Task: estimate the r2SCAN meta-GGA result for rhodium monotelluride (RhTe) (P21/c, No. 14).
Answer: energy above hull 0.0 meV/atom, cohesive energy 4.25 eV/atom, states at Fermi level 0.47 per eV per atom, unenhanced Sommerfeld coefficient 2.22 mJ/(mol K²), density 9.37 g/cm³ and formation energy with spin-orbit coupling -0.383 eV/atom

Task: estimate the r2SCAN meta-GGA result for Al2AgY5 (I4/mcm, No. 140).
Answer: energy above hull 34 meV/atom, cohesive energy 4.13 eV/atom, states at Fermi level 0.74 per eV per atom, unenhanced Sommerfeld coefficient 14.00 mJ/(mol K²) and density 4.63 g/cm³

Task: estimate the PBEsol+DMFT result for PdSe2 (Pa-3) (-1% uniaxial strain along [010]).
Answer: electronic heat capacity coefficient γ 4.911 mJ/(mol K²)

Q: What does r2SCAN+rVV10 give for In3Se2S2 (C2/m)?
A: The energy above hull is 100 meV/atom, the cohesive energy is 3.40 eV/atom, the states at Fermi level is 0.17 per eV per atom, the unenhanced Sommerfeld coefficient is 2.80 mJ/(mol K²) and the density is 4.85 g/cm³.

Task: estimate the r2SCAN meta-GGA result for Hf4C2Te (R-3m, No. 166).
Answer: energy above hull 112 meV/atom, cohesive energy 6.93 eV/atom, states at Fermi level 0.49 per eV per atom, unenhanced Sommerfeld coefficient 8.05 mJ/(mol K²), density 11.95 g/cm³ and formation energy with spin-orbit coupling -0.790 eV/atom

Task: estimate the r2SCAN meta-GGA result for Fe13Si2 (P-1, No. 2).
Answer: energy above hull 11 meV/atom, cohesive energy 4.79 eV/atom, states at Fermi level 0.52 per eV per atom, unenhanced Sommerfeld coefficient 18.3 mJ/(mol K²) and density 7.51 g/cm³

Q: What does r2SCAN meta-GGA give for Pd2Au4Bi3 (C2/m)?
A: The energy above hull is 134 meV/atom, the cohesive energy is 3.21 eV/atom, the states at Fermi level is 0.34 per eV per atom, the unenhanced Sommerfeld coefficient is 7.29 mJ/(mol K²), the density is 14.55 g/cm³ and the formation energy with spin-orbit coupling is 0.056 eV/atom.

Q: What does r2SCAN, harmonic give for Re2Hf3Li (P-3m1, No. 164)?
A: The ratio of the lowest phonon gap's upper edge to its lower (1 if there is no gap) by r2SCAN is 2.35, the zero-point energy by r2SCAN is 31.6 meV per atom and the vibrational entropy at 298 K by r2SCAN is 210.6 J/(mol K).

Task: estimate the PBEsol+DMFT result for SnMoS4 (Pm).
Answer: electronic heat capacity coefficient γ 5.004 mJ/(mol K²)

Q: What does r2SCAN meta-GGA give for Mg2IrAu (Fm-3m)?
A: The energy above hull is 56 meV/atom, the cohesive energy is 3.94 eV/atom, the states at Fermi level is 0.36 per eV per atom, the unenhanced Sommerfeld coefficient is 3.40 mJ/(mol K²), the density is 11.5 g/cm³ and the formation energy with spin-orbit coupling is -0.446 eV/atom.

Task: estimate the r2SCAN meta-GGA result for Sr3Pa2ZrN6 (C2/m).
Answer: energy above hull 34 meV/atom, cohesive energy 5.94 eV/atom, states at Fermi level 0.55 per eV per atom, unenhanced Sommerfeld coefficient 15.5 mJ/(mol K²), density 7.79 g/cm³ and formation energy with spin-orbit coupling -1.578 eV/atom

Task: estimate the r2SCAN meta-GGA result for La6Zn2In (Immm).
Answer: energy above hull 59 meV/atom, cohesive energy 3.48 eV/atom, states at Fermi level 1.15 per eV per atom, unenhanced Sommerfeld coefficient 24.39 mJ/(mol K²) and density 6.27 g/cm³

Q: What does r2SCAN meta-GGA give for SnPt2Pd8 (C2/m, No. 12)?
A: The energy above hull is 2 meV/atom, the cohesive energy is 4.52 eV/atom, the states at Fermi level is 1.12 per eV per atom, the unenhanced Sommerfeld coefficient is 29.0 mJ/(mol K²), the density is 13.41 g/cm³ and the formation energy with spin-orbit coupling is -0.210 eV/atom.

Q: What does r2SCAN meta-GGA give for Co3Tb2Si5 (C2/c, No. 15)?
A: The energy above hull is 0.0 meV/atom, the states at Fermi level is 0.32 per eV per atom, the unenhanced Sommerfeld coefficient is 7.6 mJ/(mol K²), the density is 7.19 g/cm³ and the net moment without 4f moments is 0.00 μB per formula unit.

As measured, TiB (Pnma) has a Sommerfeld coefficient of 2.96 mJ/(mol K²).
Task: estimate the PBEsol+DMFT result for FeB-type titanium monoboride (TiB).
Answer: electronic heat capacity coefficient γ 2.674 mJ/(mol K²)

Q: What does r2SCAN meta-GGA give for Al5Ag5Y2 (Pmmm, No. 47)?
A: The energy above hull is 0.0 meV/atom, the cohesive energy is 3.73 eV/atom, the states at Fermi level is 0.28 per eV per atom, the unenhanced Sommerfeld coefficient is 8.0 mJ/(mol K²) and the density is 6.27 g/cm³.

Q: What does PET-OMAD-S (machine-learned potential) give for Zr3ScO (Pm-3m, No. 221)?
A: The lowest optical phonon at the zone centre (negative if imaginary) is 151.0 cm⁻¹, the mean linear thermal expansion coefficient at 300 K is 7.098 10⁻⁶/K, the mean Grüneisen parameter at 300 K is 1.225, the heat capacity at constant pressure at 300 K is 112.95 J/(mol K) and the entropy at 298.15 K is 146.85 J/(mol K).

Q: What does PBEsol+DMFT give for GaAlZnCoSc4 (R3m, No. 160) (superlattice, 1/1 stacking)?
A: The electronic heat capacity coefficient γ is 15.328 mJ/(mol K²).

Q: What does r2SCAN+DMFT at 600 K with a fixed double counting give for GdScV2Ge2 (I4mm) (double counting: fixed, bands: r2scan, kelvin: 600)?
A: The magnetic ions' share of the states at the poorer edge of the gap by DMFT, taken as 0 if there is no gap or a wide band sets it is 0.00 % and the electronic heat capacity coefficient by DMFT is 21.0 mJ/(mol K²).

Task: estimate the r2SCAN meta-GGA result for La2Ga2Si (Cmcm).
Answer: energy above hull 9 meV/atom, cohesive energy 4.45 eV/atom, states at Fermi level 0.47 per eV per atom, unenhanced Sommerfeld coefficient 5.50 mJ/(mol K²) and density 6.00 g/cm³

Task: estimate the PBEsol+DMFT result for Ni3Pd2 (R-3m, No. 166).
Answer: electronic heat capacity coefficient γ 112.25 mJ/(mol K²)

Task: estimate the r2SCAN meta-GGA result for Ir3ZrMg2 (Cmmm, No. 65).
Answer: energy above hull 0.0 meV/atom, cohesive energy 5.78 eV/atom, states at Fermi level 0.25 per eV per atom, unenhanced Sommerfeld coefficient 3.60 mJ/(mol K²), density 12.59 g/cm³ and formation energy with spin-orbit coupling -0.673 eV/atom

Task: estimate the r2SCAN+U+rVV10 result for Mn3LiCs4Br12 (Im-3m, No. 229).
Answer: energy above hull 19 meV/atom, states at Fermi level 0.24 per eV per atom, unenhanced Sommerfeld coefficient 11.2 mJ/(mol K²) and density 4.52 g/cm³

Q: What does r2SCAN meta-GGA give for IrSc6O12 (R-3, No. 148)?
A: The vibrational entropy (50 K) is 13 J/(mol K), the vibrational entropy (100 K) is 63 J/(mol K), the vibrational entropy (200 K) is 198 J/(mol K), the vibrational entropy (298 K) is 325 J/(mol K), the vibrational entropy (600 K) is 608 J/(mol K) and the vibrational entropy (1000 K) is 838 J/(mol K).

Q: What does r2SCAN meta-GGA give for TiCrNa2Se4 (P2/m, No. 10)?
A: The energy above hull is 13 meV/atom, the cohesive energy is 3.79 eV/atom, the states at Fermi level is 0.28 per eV per atom, the unenhanced Sommerfeld coefficient is 5.20 mJ/(mol K²) and the density is 4.53 g/cm³.

Q: What does r2SCAN meta-GGA give for Mg3Pt2In (Fd-3m)?
A: The energy above hull is 37 meV/atom, the cohesive energy is 3.84 eV/atom, the states at Fermi level is 0.40 per eV per atom, the unenhanced Sommerfeld coefficient is 5.70 mJ/(mol K²), the density is 8.46 g/cm³ and the formation energy with spin-orbit coupling is -0.668 eV/atom.

Q: What does r2SCAN meta-GGA give for RhMgLi2O4 (P2/m, No. 10)?
A: The energy above hull is 20 meV/atom, the cohesive energy is 4.62 eV/atom, the states at Fermi level is 0.41 per eV per atom, the unenhanced Sommerfeld coefficient is 7.68 mJ/(mol K²) and the density is 4.68 g/cm³.

Experimentally, Si0.5Ge0.5 (diamond-type random alloy, Fd-3m) has a highest zone-centre phonon of 490 cm⁻¹ (film, 300 K, Raman scattering).
Task: estimate the harmonic phonons in HSE06 (as a correction to r2SCAN's) result for zinc blende GeSi (F-43m, No. 216).
Answer: vibrational entropy at 298 K by HSE06 48.8 J/(mol K), harmonic heat capacity at 298 K by HSE06 42.6 J/(mol K), ratio of the lowest phonon gap's upper edge to its lower (1 if there is no gap) by HSE06 1.41, highest phonon at Γ without the LO shift by HSE06 422 cm⁻¹, most imaginary phonon (negative, or 0 if there is none) by HSE06 0 cm⁻¹ and lowest optical phonon at Γ (negative if imaginary) by HSE06 422 cm⁻¹

In experiments on Mo3Sb7 (Im-3m), the Sommerfeld coefficient is 31.8 mJ/(mol K²) (in the slightly tetragonal phase below 53 K, from 2.8 to 7.7 K, by heat capacity, on a single crystal).
Task: estimate the r2SCAN meta-GGA result for molybdenum antimonide (Mo3Sb7) (Im-3m, No. 229).
Answer: energy above hull 1 meV/atom, cohesive energy 3.47 eV/atom, states at Fermi level 0.90 per eV per atom, unenhanced Sommerfeld coefficient 21.2 mJ/(mol K²), density 8.51 g/cm³ and formation energy with spin-orbit coupling 0.003 eV/atom

Q: What does PBEsol+DMFT give for GaInCo2Ir2Hf2 (P-4m2, No. 115) (ordered P-4m2 structure with 33% unlike-atom pairs)?
A: The electronic heat capacity coefficient γ is 21.088 mJ/(mol K²).

Q: What does PBEsol+DMFT give for CoRu3MoTi3 (P4mm, No. 99) (under biaxial strain of +1% in the (100) plane)?
A: The electronic heat capacity coefficient γ is 33.640 mJ/(mol K²).

Q: What does r2SCAN meta-GGA give for AuCoLa2N (P4/mmm, No. 123)?
A: The energy above hull is 109 meV/atom, the cohesive energy is 5.02 eV/atom, the states at Fermi level is 0.54 per eV per atom, the unenhanced Sommerfeld coefficient is 6.40 mJ/(mol K²), the density is 8.88 g/cm³ and the formation energy with spin-orbit coupling is -0.871 eV/atom.